Zr2O(AsO4)2 (space group C2/m), electrons
functional: r²SCAN with spin–orbit coupling
peak τ-scaled power factor σS²/τ at room temperature: 17 ×10¹⁰ W/(m K² s)
peak τ-scaled power factor σS²/τ at 600 K: 26 ×10¹⁰ W/(m K² s)
peak τ-scaled power factor σS²/τ at 900 K: 27 ×10¹⁰ W/(m K² s)

MoTaSSe$_3$ (space group P3m1, trigonal)
functional: r²SCAN+rVV10
average DOS within approximately ±0.2 eV of the Fermi level: 0.475 states/eV per atom

AgCd$_2$P$_2$O$_8$ (space group P-1, triclinic)
functional: DFT-r2SCAN
E$_{form}$: -1.83 eV atom⁻¹

YZn3N3 (space group P63/mmc), holes
functional: r²SCAN with spin–orbit coupling
remark: The undoped crystal's own electrons and holes change the coefficient by 10 μV/K or more up to 10¹⁸ per cm³ at 900 K, and the second set's often at heavier doping and lower temperature too. Those values hang on the gap, and on giving electrons and holes the same relaxation time. r2SCAN usually makes a gap too narrow. HSE06 gives these bands a gap of 1.84 eV
peak τ-scaled power factor σS²/τ at room temperature: 11 ×10¹⁰ W/(m K² s)
peak τ-scaled power factor σS²/τ at 600 K: 24 ×10¹⁰ W/(m K² s)
peak τ-scaled power factor σS²/τ at 900 K: 34 ×10¹⁰ W/(m K² s)

Ba2FeTeO6 (space group C2/m)
functional: r²SCAN+U
E$_{form}$: -2.26 eV atom⁻¹

CsAlMo2O8 (space group P-3m1), holes
functional: HSE06 with spin–orbit coupling
thermopower at room temperature for a doping level of 1e+18 cm⁻³: 650 μV K⁻¹
thermopower at room temperature for a doping level of 1e+19 cm⁻³: 451 μV K⁻¹
thermopower at room temperature for a doping level of 1e+20 cm⁻³: 252 μV K⁻¹
thermopower at room temperature for a doping level of 1e+21 cm⁻³: 83 μV K⁻¹

interstitial H at the Ti$_5$Si$_3$(10-11)/Si(001) interface, sheet concentration of 1.69×10¹⁴ atoms/cm²
functional: DFT-HSE06
remark: the contact is strongly strained; an idealized interface; the same calculation in r2SCAN failed its lab check
segregation energy from bulk Si: -2.51 eV
bulk-to-interface segregation energy ΔE$_{seg}$ (Ti$_5$Si$_3$ bulk reference): -0.05 eV
E(impurity in Ti$_5$Si$_3$) − E(impurity in Si): -2.46 eV

Al$_3$YLa$_{12}$ (space group P4/mmm, tetragonal)
functional: DFT-r2SCAN
g(E$_F$): 1.23 per eV per atom

rhombohedral CsGeBr3 (space group R3m), electrons
functional: HSE06 with spin–orbit coupling
thermopower at 600 K for a doping level of 1e+18 cm⁻³: -487 μV K⁻¹
thermopower at 600 K for a doping level of 1e+19 cm⁻³: -301 μV K⁻¹
thermopower at 600 K for a doping level of 1e+20 cm⁻³: -168 μV K⁻¹
thermopower at 600 K for a doping level of 1e+21 cm⁻³: -75 μV K⁻¹

MgRh2SnO6 (space group R3)
functional: DFT-r2SCAN
basal-plane hole effective mass: 4.3 m0
hole mass parallel to the c-axis: 2.8 m0

KSbOSe (space group Cc)
functional: r²SCAN+rVV10
V$_{zz}$(K): 0.78 ×10²¹ V/m²
K-site field-gradient asymmetry parameter: 0.69
magnitude of C$_Q$(K): 1.14 MHz
highest K NQR frequency: 0.611 MHz
V$_{zz}$(Sb): -31.5 ×10²¹ V/m²
Sb-site field-gradient asymmetry parameter: 0.34

InZnPS (space group R3m, rhombohedral), conduction-band electrons
functional: r²SCAN with spin–orbit coupling
thermopower at room temperature for a doping level of 1e+18 cm⁻³: -256 μV K⁻¹
thermopower at room temperature for a doping level of 1e+19 cm⁻³: -97 μV K⁻¹
thermopower at room temperature for a doping level of 1e+20 cm⁻³: -27 μV K⁻¹

GaInCa$_6$O$_2$ (space group Fm-3m, cubic), P = 1 GPa
functional: DFT-HSE06
lowest optical-branch frequency at the BZ center (negative for an imaginary mode): 53.11 cm^-1

chalcopyrite CuBS$_2$, self-localized hole
functional: DFT-r2SCAN
remark: no self-trapped carrier was found
energy gain upon self-trapping: 0.00 eV

AgKP$_2$O$_6$ (space group P2$_1$/c, monoclinic)
functional: DFT-r2SCAN
V/N: 14.8 Å³ per atom
lab value: volume 14.85 Å³/atom (diffraction)

CoMgSr$_3$O$_6$ (space group C2/c, monoclinic)
functional: r²SCAN+U
magnetic moment: 0.09 Bohr magnetons per atom

Hf2RuAu6 (space group C2/m)
functional: DFT-r2SCAN
⟨V$_{Bader}$⟩(Hf): 12.6 Å^3
⟨V$_{Bader}$⟩(Ru): 16.9 Å^3
⟨V$_{Bader}$⟩(Au): 19.2 Å^3

PrOBr (space group P4/nmm), Mg on Pr's site
functional: r²SCAN+rVV10 with HSE06 band edges
remark: 4f levels left out
(-/0) thermodynamic transition level above the valence band edge: 0.71 eV
(-/0) thermodynamic transition level below the conduction band edge: 4.81 eV

Pd$_2$Co$_2$Sr$_3$BaN$_2$ (space group Fmmm, orthorhombic), +0.5% isotropic strain within the (010) plane
functional: DFT-r2SCAN
average DOS within approximately ±0.2 eV of the Fermi level: 0.405 states/eV per atom
E$_{strain}$: 0.647 meV per atom
mean biaxial stress (tension positive): 0.982 GPa

Y5Cu4In (space group P4/mmm)
functional: DFT-r2SCAN
V$_{zz}$(In): -8.88 ×10²¹ V/m²
In-site field-gradient asymmetry parameter: 0.00
magnitude of C$_Q$(In): 166 MHz
highest In NQR frequency: 27.6 MHz

Fe3Co (space group Cmcm)
functional: DFT-r2SCAN
second-order elastic constant C$_{11}$: 285 GPa
second-order elastic constant C$_{12}$: 154 GPa
second-order elastic constant C$_{13}$: 150 GPa
second-order elastic constant C$_{22}$: 362 GPa
second-order elastic constant C$_{23}$: 92.4 GPa
second-order elastic constant C$_{33}$: 358 GPa

ZnHg$_2$CdTe$_4$ (space group R3m, rhombohedral), neutral antisite Hg on the Zn sublattice, 32-atom supercell
functional: DFT-HSE06
theoretical largest eigenvalue gap in the neighborhood of the Fermi level: 0.521 eV
theoretical energy gap between occupied and unoccupied states: 0.521 eV

TaTi$_2$Mg$_3$N$_6$ (space group C2/m, monoclinic)
functional: DFT-r2SCAN
second-order elastic constant C$_{11}$: 401 GPa
second-order elastic constant C$_{12}$: 107 GPa
second-order elastic constant C$_{13}$: 138 GPa
second-order elastic constant C$_{22}$: 504 GPa
second-order elastic constant C$_{23}$: 81.3 GPa
second-order elastic constant C$_{33}$: 435 GPa

SiS2-type beryllium iodide, O at the I position
functional: r²SCAN+rVV10 with HSE06 band edges
remark: further charges may be stable
(-/0) thermodynamic transition level above the valence band edge: 1.85 eV
(-/0) thermodynamic transition level below the conduction band edge: 2.92 eV

Cd$_2$SeTe (space group P3m1, trigonal)
functional: DFT-HSE06
theoretical band gap E$_g$: 1.05 eV

AlNaFr$_2$H$_6$ (space group Fm-3m, cubic)
functional: DFT-r2SCAN
energy separation between the two highest valence bands: 0.40 eV

CaF2-type nickel disilicide
functional: r²SCAN-L
average DOS within approximately ±0.4 eV of the Fermi level: 0.309 states/eV per atom

NpMgRb$_2$S$_4$ (space group P2/m, monoclinic)
functional: r²SCAN+rVV10
energy above hull (E$_{hull}$): 22 meV per atom
E$_{coh}$ per atom: 4.29 eV atom⁻¹
ρ$_{calc}$: 4.50 g/cm3
E$_{form}$ (SOC): -1.698 eV atom⁻¹

Pd$_2$PtHf (space group P4/mmm, tetragonal)
functional: DFT-HSE06
lowest optical-branch frequency at the BZ center (negative for an imaginary mode): 101.4 cm^-1

Al$_3$InLa (space group I4mm, tetragonal)
functional: DFT-r2SCAN
ρ$_{calc}$: 4.899 g/cm3
average nearest-neighbor distance ⟨d$_{NN}$⟩: 2.799 Å
cell parameter a: 4.445 Å
lattice parameter c: 11.48 Å
⟨d$_{NN}$⟩ (In site, 5-fold coordination): 2.747 Å

W$_2$Ba$_4$Na$_2$O$_{11}$ (space group Amm2, orthorhombic)
functional: DFT-r2SCAN
CBM effective mass: 2.30 m0

Co$_6$Ti$_4$ScLu (space group I4/mmm, tetragonal)
functional: rMS-RPBEl
magnetic moment: 0.36 Bohr magnetons per atom